{"compound": "BaPtGe", "space_group": "No. 198", "method": "PET-MAD-S 1.6 (machine-learned potential)", "E_form [eV per atom]": -1.0}
{"compound": "CaLa₅Te₈", "space_group": "No. 82", "method": "r2SCAN+rVV10", "volume per atom [Å^3/atom]": 32}
{"compound": "Nb4GaS8", "space_group": "F-43m", "system": "at 4 GPa", "method": "r2SCAN meta-GGA", "computed energy gap [eV]": 0.0, "expt.": "Nb4GaS8 (cubic lacunar spinel, F-43m) at ambient pressure: band gap = 0.13 eV (single crystal, 300 K, infrared reflectivity)"}
{"compound": "tetragonal Ba₂HfS₄(001) on a Ruddlesden-Popper Ba₂ZrS₄(001) substrate", "method": "r2SCAN+rVV10", "interfacial work of separation [J m-2]": 0.999, "shortest interfacial contact distance [Å]": 3.06, "interfacial dipole [eV]": -0.0665}
{"compound": "CsSnGaF₆", "space_group": "No. 1", "method": "SG4", "computed energy gap [eV]": 4.3}
{"compound": "CsRb₂HgH₅", "space_group": "No. 140", "method": "r2SCAN with spin–orbit coupling", "r2SCAN+SOC band gap [eV]": 3.27}
{"compound": "LaHO", "space_group": "P4/nmm", "method": "HSE06 hybrid DFT", "computed energy gap [eV]": 3.4}
{"compound": "AgInS₁.₅Te₀.₅", "space_group": "No. 122", "system": "randomly mixed alloy", "method": "HSE06 hybrid DFT", "computed Eg^SOC [eV]": 1.18, "computed Eg bowing factor [eV]": 0.66}